Au$_{2}$NiSc$_{3}$Zn$_{3}$ (P$\bar{6}$2m) by DFT (r2SCAN) => second-order elastic constant C$_{11}$ 149 GPa, second-order elastic constant C$_{12}$ 84.6 GPa, second-order elastic constant C$_{13}$ 102 GPa, second-order elastic constant C$_{33}$ 117 GPa, second-order elastic constant C$_{44}$ 50.9 GPa
β-tin Ge (I41/amd) by DFT (LDA) => cell volume per atom 18.0 Å3/atom; vs experiment: Ge (Fd-3m): volume = 22.63 Å³/atom (298 K, diffraction)
o-hafnium(IV) oxide (Pca2$_{1}$), ($\mathrm{Ta_{Hf}}$ + $\mathrm{Al_{Hf}}$) complex by DFT (r2SCAN) (remark: some electrons of Al_Hf–Ta_Hf(-3) may be the host's own) => binding energy of the complex for ($\mathrm{Al_{Hf}}$-$\mathrm{Ta_{Hf}}$)′′′ from $\mathrm{Al_{Hf}}$′ + $\mathrm{Ta_{Hf}}$′′ (> 0 is attractive) -0.05 eV
Br$_{3}$PSr$_{3}$ (Pm$\bar{3}$m) by DFT-PBEsol => frequency of the lowest Γ-point optical mode (negative values denote imaginary frequencies) 27.37 cm-1, ε$_{∞}$ (isotropic average) 4.941, long-wavelength index of refraction (isotropic average) 2.223, birefringence n$_{∥}$ − n$_{⊥}$ relative to the optic axis 0.000
BiCrTi$_{5}$V (Pmm2), double counting: fixed, bands: pbesol, kelvin: 600 by PBEsol+DMFT at 600 K with a fixed double counting, paramagnetic => DMFT bandgap E$_{g}$ in the PM phase 0.0 eV, DFT+DMFT mass enhancement factor 1.71, DMFT Sommerfeld coefficient C$_{el}$/T per formula unit 62.3 mJ/(mol K²), long-lived local magnetic moment (DMFT) 1.81 μ_B, DMFT instantaneous local magnetic moment 2.79 μ_B
rhombohedral SiSbTe₃ (R3̄) by rVV10 => E$_{form}$ -0.10 eV atom⁻¹
orthorhombic magnesium silicon nitride by DFT (r2SCAN) (remark: signs depend on the cell's orientation) => electrooptic constant r$_{33}$ 1.28 pm/V, electrooptic constant r$_{13}$ -0.51 pm/V, electrooptic constant r$_{23}$ -0.44 pm/V, electrooptic constant r$_{51}$ -0.36 pm/V, electrooptic constant r$_{42}$ -0.09 pm/V
Fr2NaYF6 (Fm-3m) by r²SCAN + SOC => VB spin splitting 0.00 meV, spin-splitting parameter α of the valence band 0.00 eV Å, conduction-band spin splitting Δ$_{c}$ 0.00 meV, spin-splitting parameter α of the conduction band 0.00 eV Å